Simulation summary

W3Ir5 in Amm2 was studied in PBEsol (remark: without LO-TO splitting), where its top optical phonon equals 205 cm⁻¹.
Within r2SCAN, monoclinic CuBOSe in Cc (P = 3 GPa) is found to have a lowest optical phonon at the zone centre (negative if imaginary) of 46.46 cm⁻¹, a mean electronic relative permittivity of 7.542 and a long-wavelength refractive index (mean over directions) of 2.746.
triclinic magnesium hexafluoroarsenate (Mg(AsF₆)₂) in P1̄ was studied in r2SCAN+rVV10, where its elastic constant (C45) equals 4.1 GPa, its elastic constant (C46) equals -1.3 GPa and its elastic constant (C56) equals -4.2 GPa.
orthorhombic ordered InAs₀.₃₇₅Sb₀.₆₂₅ in C222 (-0.8% uniaxial deformation along [100]) was studied in r2SCAN (remark: doubtful), where its energy relative to the unstrained cell equals 0.431 meV/atom.
Fe3Co4 in R3 was studied in PBEsol+DMFT, where its largest lasting moment of a d shell in the paramagnet equals 1.795 μB, its largest instantaneous moment of a d shell equals 2.391 μB and its mass enhancement of the quasiparticles equals 3.111.
Within r2SCAN, tetragonal Ag₅ZrSc₄ in P4/mmm is found to have a lattice constant a of 3.371 Å, a lattice constant c of 17.55 Å, a density of 6.747 g/cm³, a mean distance to the nearest neighbour of 2.949 Å and a shortest distance between two atoms of 2.929 Å.
orthorhombic K₂PtS₂ (011) deposited on cubic BAs (110) was studied in r2SCAN+rVV10 with HSE06 band edges, where its valence offset (film less substrate) equals 0.23 eV and its conduction offset (film less substrate) equals 0.88 eV.
Within r2SCAN, hexagonal VNdGe₃ in P6₃/mmc is found to have a colour CIELAB (L*) of 80, a colour CIELAB (a*) of 0.00, a colour CIELAB (b*) of 1 and a colour CIELAB (C*) of 1.
Within r2SCAN, rhombohedral ordered Hf₀.₅Zr₀.₅C in R3̄m is found to have a reflectance (450 nm) of 39 %, a reflectance (550 nm) of 43 %, a reflectance (633 nm) of 46 % and a reflectance (650 nm) of 46 %.
Within PBEsol+DMFT, tetragonal vanadium disulfide (VS₂) in P4₂/mnm is found to have a largest lasting moment of a d shell in the paramagnet of 0.459 μB, a largest instantaneous moment of a d shell of 1.855 μB and a mass enhancement of the quasiparticles of 1.406.
Bi4O4I3Cl in Amm2 was studied in r2SCAN+rVV10, where its nearest neighbours (Bi–O) equals 2.32 Å, its nearest neighbours (Bi–Cl) equals 3.10 Å and its nearest neighbours (Bi–I) equals 3.34 Å.
cubic V₂CaO₄ in Fd3̄m was studied in SCAN, where its volume equals 11.9 Å³ per atom. Experiment gives V2CaO4 (Pnma) a volume of 10.54 Å³/atom (diffraction).
Within rev-vdW-DF2, trigonal Al₆Se₅S in P3m1 is found to have an elastic constant C33 of 34.65 GPa, an elastic constant C44 of 8.95 GPa, a Poisson's ratio (Hill average) of 0.249 and a hole mass (harmonic mean over directions) of 0.454 m_e.
Within r2SCAN, C_B in triclinic Rb₂B₂Se₇ in P1̄ (substitution level 1/8) is found to have a largest spin moment on one atom of 0.222 μB.
Within r2SCAN, Cr3Mn3P2 in C2 is found to have a mean Bader basin volume (Cr) of 12.5 Å³, a mean Bader basin volume (Mn) of 11.5 Å³ and a mean Bader basin volume (P) of 17.2 Å³.
Hᵢ in trigonal SnTi₂O₆ in P3̄1m was studied in DD-RSH-CAM, where its transition level above valence band (+1/0) equals 4.37 eV and its transition level below conduction band (+1/0) equals 0.00 eV.